In₃CuSm₂ (space group Pmm2)
functional: the Hubbard-I limit (on PBEsol, with multiplets scaled to measurement)
unoccupied 4f level position (E_F = 0): 0.69 eV
rare-earth valence (Hubbard-I): 3